Ca4TiN4 (P-1); r2SCAN; maximum polar LO phonon wavenumber: 730 cm⁻¹
ZrNbW₆ intermetallic (P4/mmm); r2SCAN; ρλ along the worst axis: 8.77 ×10⁻¹⁶ Ω m²
SrSi₇P₁₀ (P1), Sm_Sr, under the most favorable growth conditions for the defect; r2SCAN with HSE06 band edges; ΔEf(q = +1) with the Fermi energy at the VBM: 0.17 eV; ΔEf(q = 0) with the Fermi energy at the VBM: 1.43 eV
Ni₆PdPt₃ intermetallic (P2₁/m); r2SCAN; Ni 3d orbital occupancy per atom: 8.7; EF-referenced center of mass of the occupied Ni 3d partial DOS: -2.17 eV; Pd 4d orbital occupancy per atom: 9.3; EF-referenced center of mass of the occupied Pd 4d partial DOS: -3.29 eV; Pt 5d orbital occupancy per atom: 9.0; EF-referenced center of mass of the occupied Pt 5d partial DOS: -3.75 eV
zirconium silicide (Zr₃Si₂) (P4/mbm); PBEsol; formation energy: -0.96 eV per atom; vs observed: formation enthalpy -92 kcal/mol, or -0.798 eV/atom (tetragonal)
CrAsTe (Pca2₁); r2SCAN; bulk modulus B0: 76 GPa
tetragonal HgI₂(001) on cubic CdTe(110); r2SCAN+rVV10; work of separation W_sep: 0.218 J/m^2; closest atomic contact across the interface: 3.48 Å; interfacial dipole shift: -0.158 eV
C₁₃H₁₄BrNO (P1̄); r2SCAN+rVV10 shifted to the HSE06 gap; direct absorption edge (α = 1 μm⁻¹): 3.58 eV; theoretical absorption threshold measured from the band-gap energy: 0.03 eV; direct absorption edge (α = 10 μm⁻¹): 3.66 eV; α at 589 nm (direct transitions only): 0.00 per μm; photovoltaic efficiency limit of a 0.5 μm film from direct optical transitions: 0.9 %
Au₂NiAl intermetallic (P4/mmm); r2SCAN; density of states at the Fermi level with spin-orbit coupling: 0.46 per eV per atom
bismuth indium selenide (BiInSe₃) (R3m); HSE06 with spin–orbit coupling; undoped a-axis Seebeck coefficient at 600 K: -174 μV K⁻¹; undoped a-axis Seebeck coefficient at 900 K: -142 μV K⁻¹; intrinsic Seebeck coefficient along the c axis at 300 K: 185 μV K⁻¹; intrinsic Seebeck coefficient along the c axis at 600 K: 174 μV K⁻¹; intrinsic Seebeck coefficient along the c axis at 900 K: 173 μV K⁻¹
CsAuZnTe2 (C2/m), Hg substituting for Zn, 1 in 6; r2SCAN; substitution energy E_sub: 0.75 eV
CH₄CsN₃ (Pnma), Cs 3d XPS peak, reference: caesium, in space group 229; r2SCAN; EB measured from E_VBM: 724.28 eV; BE shift: -2.32 eV; initial-state BE shift: -3.62 eV; final-state contribution to the CLS: 1.30 eV
BiSr₄NTe (I4mm), positive charge carriers (holes); HSE06 with spin–orbit coupling; thermoelectric power at 900 K and a carrier density of 1e+18 cm⁻³: 550 μV K⁻¹; thermoelectric power at 900 K and a carrier density of 1e+19 cm⁻³: 376 μV K⁻¹; thermoelectric power at 900 K and a carrier density of 1e+20 cm⁻³: 200 μV K⁻¹; thermoelectric power at 900 K and a carrier density of 1e+21 cm⁻³: 68 μV K⁻¹
Sr₃Au₈Sn₃ intermetallic (Pnnm); r2SCAN; absorptive part of the interband relative permittivity at 3 eV: 9.7; absorptive part of the interband relative permittivity at 5 eV: 5.1
D019 Cd₃Mg (P6₃/mmc), neutral Vac_Mg, magnesium-rich environment; r2SCAN; E_form: 0.31 eV
CoFe2PaO6 (Pc); r2SCAN+U; μ0M: 0.21 T
MoPt₂ intermetallic (I4/mmm); r2SCAN; volume per atom: 15.2 Å³ per atom; vs observed: MoPt2 (Immm): volume 14.77 Å³/atom (diffraction)
Ti2RuSi (Cm); r2SCAN; largest site-resolved magnetic moment: 0.32 μB; μ0M: 0.01 T; magnitude of the spin polarization at the Fermi level: 9 %
Bi3O2S3 (I4/mmm); r2SCAN with spin–orbit coupling (remark: The undoped crystal's own electrons and holes change the coefficient by 10 μV/K or more up to 10¹⁹ per cm³ at 300 K, up to 10²⁰ at 600 K and up to 10²¹ at 900 K, and the second set's often at heavier doping and lower temperature too. Those values, of which some even have their sign reversed, hang on the gap, and on giving electrons and holes the same relaxation time. r2SCAN usually makes a gap too narrow. HSE06 gives these bands a gap of 0.36 eV); intrinsic electrical conductivity divided by the relaxation time at 300 K: 0.86 ×10¹⁸ per Ω m s; intrinsic electrical conductivity divided by the relaxation time at 600 K: 4.9 ×10¹⁸ per Ω m s; intrinsic electrical conductivity divided by the relaxation time at 900 K: 10 ×10¹⁸ per Ω m s
scandium telluride (ScTe) (P6₃/mmc); TM; density of states N(E) averaged over approximately EF ± 0.2 eV: 0.546 states/eV per atom
Sr₃Pt₇Au₂ intermetallic (C2/m), In_Au, substitution level 1/6; BEEF-vdW; density of states N(E) averaged over approximately EF ± 0.4 eV: 0.513 states/eV per atom
TaNb₆Pd intermetallic (Pm3̄); optB88-vdW; density of states N(E) averaged over approximately EF ± 0.2 eV: 1.450 states/eV per atom
CdCu₂SiSe₄ (I4̄2m); r2SCAN with spin–orbit coupling (remark: The undoped crystal's own electrons and holes change the coefficient by 10 μV/K or more up to 10¹⁹ per cm³ at 900 K, and the second set's often at heavier doping and lower temperature too. Those values hang on the gap, and on giving electrons and holes the same relaxation time. r2SCAN usually makes a gap too narrow. HSE06 gives these bands a gap of 1.45 eV); undoped thermopower S at 600 K with relaxation time inversely proportional to the DOS: -570 μV K⁻¹; undoped thermopower S at 900 K with relaxation time inversely proportional to the DOS: -359 μV K⁻¹
α-Al(111) on hexagonal BaAgSb(101̄0), coincidence cell 2; r2SCAN+rVV10 (remark: this method failed a lab check: work of separation); work of separation W_sep: 0.798 J/m^2